Formula & Symmetry & System & experimental value & Functional & Remark & Result \\
\hline
AuSbTe(110) slab & C2/c, No. 15 & 8.4 Å thick & - & HSE06 hybrid DFT & - & theoretical E$_g$ (direct) 1.011 eV \\
sodium lithium bismuth chloride NaLi$_2$BiCl$_6$ & R3, No. 146 & same cell size and shape as NaLi$_2$BiBr$_6$ & - & DD-RSH-CAM & - & theoretical E$_g$ (direct) 6.720 eV \\
SnAsO$_4$F & C2/m, No. 12 & - & - & DFT (PBEsol) & - & theoretical E$_g$ (direct) 2.188 eV \\
rubidium barium phosphide RbBaP & P6$_3$/mmc, No. 194 & - & - & HSEsol & - & theoretical E$_g$ (direct) 1.457 eV; directionally averaged hole effective mass (harmonic mean) 0.243 m₀ \\
GaAl3P2Sb2 & R3m & +2.4% shear strain between [11-20] and [1-100] & - & HSE06 hybrid DFT & - & theoretical E$_g$ (direct) 0.436 eV; strain energy 1.933 meV/atom; shearing stress (τ) 1.049 GPa \\
YGa2AlN4 & I-4 & on the lattice of ScGa2AlN4 & - & DD-RSH-CAM & - & theoretical E$_g$ (direct) 4.652 eV \\
ZnHgS2 & Pmn21 & - & - & TASK & - & theoretical E$_g$ (direct) 1.735 eV \\
InAl5N4As2 & R3 & +1.6% biaxial strain in the (0001) plane & - & evGW@r2SCAN & - & theoretical E$_g$ (direct) 2.791 eV \\
cesium potassium iodide CsK$_2$I$_3$ & P$\bar{3}$m1, No. 164 & - & - & PBEsol0 & - & theoretical E$_g$ (direct) 5.500 eV \\
CrW$_2$Se$_4$Te$_2$ & P3m1, No. 156 & pressurized to 6 GPa & - & GW (G0W0@r2SCAN) & - & theoretical E$_g$ (direct) 0.993 eV \\
AlCdSbSe & R3m, No. 160 & under biaxial strain of -3% in the (0001) plane, other dimensions fixed & - & evGW0@r2SCAN & - & theoretical E$_g$ (direct) 1.604 eV \\
BiSI & P3m1, No. 156 & - & BiSI (Pnma): smallest direct gap = 1.63 eV (room-temperature photoluminescence peak) & RS-DDH+SOC & - & theoretical E$_g$ (direct) 1.569 eV \\
C$_5$H$_5$Br$_5$ & P2$_1$/c, No. 14 & pressurized to 2 GPa & - & rVV10 & - & theoretical E$_g$ (direct) 3.148 eV \\
Nb-Co-Cu-Al compound NbCoCuAl & F$\bar{4}$3m, No. 216 & - & - & DFT (PBEsol) & doubtful: the gap is so narrow that the bands may be crossed or inverted & theoretical E$_g$ (direct) 0.641 eV \\
Zn8S5Se2Te & P3m1 & -1.5% biaxial strain in the (0001) plane & - & DFT (PBEsol) & doubtful: the gap is so narrow that the bands may be crossed or inverted & theoretical E$_g$ (direct) 0.055 eV \\
ScFBrI & R3m, No. 160 & - & - & HSE06+D3 & - & theoretical E$_g$ (direct) 2.662 eV \\
cesium lanthanum telluride CsLaTe$_2$ & R$\bar{3}$m, No. 166 & (11$\bar{2}$0)-oriented surface, 14.1 Å thick & - & r2SCAN meta-GGA & - & theoretical E$_g$ (direct) 1.863 eV \\
ordered Ga$_{0.75}$Al$_{0.25}$Sb & Amm2, No. 38 & +2.4% strain applied along the [001] axis & - & DFT-LDA & - & theoretical E$_g$ (direct) 0.159 eV \\
skippenite (Bi2Se2Te) & R-3m & +2.4% shear strain between [1-100] and [11-20] & unstrained Bi2Se2Te (alloy, R-3m): band gap = 0.25 eV (ARPES at 10-80 K) & HSE06+D3(BJ) & - & theoretical E$_g$ (direct) 0.994 eV; strain energy 1.704 meV/atom; shearing stress (τ) 0.787 GPa \\
SiO$_2$ & P2$_1$/c, No. 14 & - & SiO2 (P42/mnm): optical gap = 8.75 eV (single crystal, 290 K, optical absorption threshold) & HSE06 hybrid DFT & - & theoretical E$_g$ (direct) 7.472 eV \\
TlInCl6 & C2 & - & - & M05 & - & theoretical E$_g$ (direct) 4.959 eV \\
ordered Cd$_{0.2}$Mg$_{0.8}$S$_{0.6}$Te$_{0.4}$ & Imm2, No. 44 & - & - & DFT-LDA & - & theoretical E$_g$ (direct) 1.411 eV \\
cesium strontium indium bromide CsSrInBr$_6$ & P312, No. 149 & same cell size and shape as CsSrInCl$_6$ & - & HSE06 hybrid DFT & - & theoretical E$_g$ (direct) 4.208 eV \\
ordered W$_{0.25}$Mo$_{0.75}$S$_{1.5}$Te$_{0.5}$ & P3m1, No. 156 & - & - & HSE06 hybrid DFT & - & theoretical E$_g$ (direct) 1.701 eV \\
LiCoC2O6 & R-3 & - & - & rMS-RPBEl & - & theoretical E$_g$ (direct) 2.256 eV \\
PdSeO$_4$ & C2/c, No. 15 & +3.6% strain applied along the [100] axis & - & DD-RSH-CAM & - & theoretical E$_g$ (direct) 5.633 eV \\
Li2Ta2SeS3 & P3m1 & - & - & DFT (PBEsol) & - & theoretical E$_g$ (direct) 1.436 eV \\
magnesite (MgCO3) & R-3c & at 15 GPa & - & HSE06 hybrid DFT & - & theoretical E$_g$ (direct) 7.557 eV \\
SrYAuS3 & P21/m & - & - & revM11 & - & theoretical E$_g$ (direct) 5.602 eV \\
ordered In$_{0.75}$Ga$_{0.25}$P$_{0.75}$As$_{0.25}$ & Cm, No. 8 & ε$_{biax}$ = -2.4% in the (001) plane & - & evGW@r2SCAN & - & theoretical E$_g$ (direct) 1.259 eV \\
BeCd$_3$SeTe$_3$ & Pmm2, No. 25 & same cell size and shape as Hg$_3$BeSeTe$_3$ & - & r2SCAN meta-GGA & - & theoretical E$_g$ (direct) 1.392 eV \\
ordered Ca$_{0.5}$Ba$_{0.5}$Se & R$\bar{3}$m, No. 166 & - & - & DD-PBE0 & - & theoretical E$_g$ (direct) 3.556 eV \\